NaGa2Ge2 in I4/mmm
functional: isotropic Eliashberg theory in PBEsol
isotropic Eliashberg T_c: 2.8 K

1T-tin disulfide, at 1.5 GPa
functional: PBEsol on HSE06 bands+SOC
isotropic average of the electron mobility at room temperature: 111.2 cm²/(V s)
in-plane (basal) electron mobility at room temperature: 107.5 cm²/(V s)
electron mobility along the c axis at room temperature: 118.5 cm²/(V s)
orientation-averaged mobility of holes at room temperature: 31.15 cm²/(V s)
300 K ab-plane hole mobility μ_h: 10.52 cm²/(V s)
hole mobility along the c axis at room temperature: 72.41 cm²/(V s)
expt.: SnS2 (P-3m1): electron mobility 46 cm²/(V s) (single crystal, 298 K, n-type, vapor transport, annealed 500 C in sulfur); SnS2 (P-3m1) at ambient pressure: electron mobility 50 cm²/(V s) (single crystal), electron mobility 51.5 cm²/(V s) (295 K, Hall mobility, highest value in a review's table)

Sr4CaCu2Hg in I4/mcm
functional: r²SCAN
density: 4.49 g/cc
decomposition energy (negative if stable): 27 meV per atom
cohesive energy (E_coh): 2.36 eV/atom
DOS(E_F): 0.64 per eV per atom

corundum-type indium oxide (0001), 9.8 Å film
functional: PBE+D3(BJ)
conduction band minimum below the vacuum level: 5.22 eV
expt.: In2O3 (Ia-3): surface electron affinity 4.45 eV

Ba(OH)F·H2O in Pmc21
functional: r2SCAN+rVV10
density: 4.20 g/cc
decomposition energy (negative if stable): 21 meV per atom
cohesive energy (E_coh): 4.33 eV/atom

ZrTa6B14 in P6/m
functional: r²SCAN
density: 11.34 g/cc
decomposition energy (negative if stable): 53 meV per atom
cohesive energy (E_coh): 7.41 eV/atom
DOS(E_F): 0.26 per eV per atom

Si5C in I-4m2, V_Si⁰ center (site 1 of 3), 30-atom cell, Si-rich
functional: PBEsol
E_f: 0.52 eV

Be2SiO4 in R-3, temperature: 300, bands: hse06, carriers: holes, doping: 19
functional: phonons at Γ and the response to a field (r2SCAN)
relative permittivity ε_r (static, AMSET input): 5.9
ħω_po: 111 meV

Sr3In2As4 in Pnnm
functional: HSE06
calculated E_gap: 0.79 eV

Mn5O6(P2O7) in P-1
functional: r²SCAN
density: 3.16 g/cc
decomposition energy (negative if stable): 133 meV per atom
cohesive energy (E_coh): 5.06 eV/atom

CaPb5Sn2 in I4/mmm
functional: PBE
average volume per atom: 30.5 Å³ per atom

PtSbS in Pmn21
functional: r²SCAN
average volume per atom: 21.1 Å³ per atom

LaMgNi3Cu in R3m
functional: PBEsol
minimum eigenvalue of the electron-phonon resistivity tensor ρ_e-ph at room temperature: 19.60 micro-ohm cm
ratio of the largest to the smallest principal resistivity: 1.70
ρ_ph(77 K) from Ziman's resistivity formula: 4.47 micro-ohm cm
temperature coefficient of the phonon-limited resistivity at room temperature: 0.36 % per K
Drude relaxation time at room temperature: 38.7 fs
ħω_p (PBEsol): 2.16 eV

KBiTe2 in I4/mcm
functional: HSE06
calculated lowest direct bandgap: 1.04 eV

TiWO5 in I4mm
functional: PBEsol
average volume per atom: 17.2 Å³ per atom

gallium telluride (GaTe) in R3m, nanosheet, 1 layer
functional: PET-MAD-S 1.6+D3(BJ) (machine-learned potential)
energy of cleavage: 0.27 J/m2

Cs2KCd3P3 in P63/mcm
functional: HSE06
calculated lowest direct bandgap: 0.96 eV

ScCo2Si2 in I4/mmm
functional: PBEsol
average volume per atom: 13.3 Å³ per atom

Cs2AgCuO2 in Pnnm
functional: r²SCAN
formation energy from the elements: -0.96 eV/atom

SrRh3Be2 in P6/mmm
functional: r²SCAN
formation energy from the elements: -0.47 eV/atom

HfTi3N4 in Pm-3m
functional: r2SCAN, for the best-conducting or the mean polarisation
first plasmon energy E_p (best-conducting or mean polarisation): 2.77 eV

AgHgGaSe3 in C2221
functional: HSE06
calculated lowest direct bandgap: 1.55 eV

B2 TaMo
functional: PBEsol
density: 14.09 g/cc
nearest-neighbor distance averaged over all atoms: 2.768 angstrom
lattice parameter along the a axis: 3.196 angstrom
average Ta-site bond length (8 nearest neighbors): 2.768 angstrom

Sr2AlSbO6 in P63mc
functional: r²SCAN
magnetization M: 0.00 μB/atom